Calculations on U2SbN2 (P-3m1) with SevenNet-0 (machine-learned potential) yield a volume of 19.0 Å³ per atom. When U2SbN2 (I4/mmm) is measured, the volume is 18.67 Å³/atom (diffraction).

Calculations on FeAl5 (I4/mcm) with r²SCAN yield a mean Fe Bader volume of 30.2 Å³ and a mean Al Bader volume of 12.8 Å³.

Calculations on Fe2Rh8Zn2SnPb3 (I4/mmm) (-0.8% uniaxial strain along [001]) with PBEsol+DMFT yield a largest long-lived d-shell local moment in the paramagnetic state of 2.889 μB and an instantaneous d-shell moment (maximum over sites) of 3.005 μB.

With r²SCAN, we obtain for KFe2S3 (Cmcm) a mean K Bader volume of 22.5 Å³, a mean Fe Bader volume of 11.7 Å³ and a mean S Bader volume of 30.7 Å³.